TlSc₂InSe₄ in R3̄m, spin-unpolarized by r2SCAN+rVV10 => density 5.89 g/cm³, cohesive energy 4.42 eV/atom
ε-TiH₂ by PBEsol => density of states within about 0.2 eV of the Fermi level 0.381 states/eV per atom
GeSi5N8 in Pm, neutral N vacancy (site 8 of 8), 28-atom cell by PBEsol (remark: doubtful) => largest spin moment on one atom 0.088 μB
ZrPtGe in F4̄3m by PBE (remark: without LO-TO splitting) => top optical phonon 205 cm⁻¹
Zr₃ScN₄ in Pm3̄m by PET-OMAD-S (machine-learned potential) => transverse speed of sound in a polycrystal 4.810 km/s, elastic Debye temperature 700.9 K
PtCuBe₂ in Fm3̄m by isotropic Eliashberg theory in r2SCAN => superconducting temperature by isotropic Eliashberg theory in r2SCAN 1.3 K
CuTeI in P2₁/c by r2SCAN+rVV10 => volume 30 Å³ per atom
alpha-ZrNI by r2SCAN+rVV10 (remark: without LO-TO splitting) => top optical phonon 635 cm⁻¹
WO₃ in Pm3̄m by HSE06 => calculated least direct gap 2.81 eV [observed: WO3 (P21/c): smallest direct gap 3.5 eV (direct optical gap, photoelectrochemical)]
hcp Mg in P6₃/mmc, (0001) biaxial strain, ε = +0.5% by EAM (force field) => lowest optical phonon at the zone centre (negative if imaginary) 113.3 cm⁻¹
SrSnP in P4/nmm by r2SCAN => density 4.58 g/cm³, energy above competing phases -27 meV/atom, states at Fermi level 0.28 per eV per atom
NaInPb6 in Fm-3m by r2SCAN => density 9.62 g/cm³, energy above competing phases 13 meV/atom, cohesive energy 2.62 eV/atom, states at Fermi level 0.40 per eV per atom
LaLuSe₃ in Cmcm by r2SCAN+rVV10 => density 6.94 g/cm³, cohesive energy 5.63 eV/atom
LiSrPo₃ in Cmcm by r2SCAN+rVV10 => energy of formation -1.0 eV per atom
AgCl in R3m by r2SCAN => density 5.12 g/cm³, energy above competing phases 35 meV/atom, cohesive energy 2.69 eV/atom [observed: AgCl (Fm-3m): cohesive energy 127 kcal/mol (six-coordinate structure); AgCl (cerargyrite, Fm-3m): density 5.6 g/cm³]
CsP₃O₈ in P1 by r2SCAN => density 2.89 g/cm³, cohesive energy 5.06 eV/atom
Li₂ZrWO₆ in R3 by r2SCAN => shear modulus 77.8 GPa, Young's modulus 192 GPa
NaLiB₂O₄ in P2₁/c by r2SCAN => energy of formation -2.5 eV per atom
Li₃AcBi₂ in P3̄m1 by r2SCAN => volume 26 Å³ per atom
ordered In₀.₅Al₀.₅Sb in R3m by LDA => calculated band gap 0.5 eV
Sb₂SeTe₂ in R3m, 2D sheet, 2L by PBE+D3(BJ) => cleavage energy 0.5 J/m²
Mg₄Hg₃P₂ in I4/mmm by r2SCAN => density 6.56 g/cm³, energy above competing phases 263 meV/atom, cohesive energy 1.91 eV/atom, states at Fermi level 0.43 per eV per atom
La₂CrOsO₆ in P2₁/c by r2SCAN => net moment 0.2 μB per atom
CdCl2-type NiCl₂ in R3̄m by HSE06 => calculated least direct gap 4.35 eV [observed: band gap 4.7 eV (single crystal, 100 K, photoconductivity)]